{"compound": "monoclinic SbS2", "space_group": "C2/m", "system": "+1.5% biaxial strain in the (001) plane", "method": "r2SCAN+D3(BJ)", "volume [Å³ per atom]": 24}
{"compound": "rhombohedral GeSi5C6", "space_group": "R3", "method": "GFN1-xTB (tight binding)", "volume [Å³ per atom]": 11}
{"compound": "2H-WSe2", "space_group": "P63/mmc", "system": "-2% uniaxial strain along [0001]", "method": "r2SCAN+rVV10", "volume [Å³ per atom]": 20, "lab value": "unstrained WSe2 (P63/mmc): volume = 20.26 Å³/atom (diffraction)"}
{"compound": "tetragonal cesium lutetium bismuth sulfide (Cs2Lu2Bi2S)", "space_group": "I4/mmm", "method": "PBEsol", "volume [Å³ per atom]": 36}
{"compound": "high-pressure uranium trioxide", "method": "r²SCAN", "volume [Å³ per atom]": 13, "lab value": "UO3 (Pm-3m): volume = 17.82 Å³/atom (diffraction)"}
{"compound": "Cr2MoO8", "space_group": "Cmm2", "method": "r2SCAN+U+rVV10", "volume [Å³ per atom]": 13}
{"compound": "Y3Cu2Sn4", "space_group": "C2/m", "method": "r²SCAN", "volume [Å³ per atom]": 24}
{"compound": "monoclinic CsUO2(SeO3)Cl", "space_group": "P2_1/c", "method": "r²SCAN", "volume [Å³ per atom]": 22, "lab value": "volume = 21.40 Å³/atom (296 K, diffraction)"}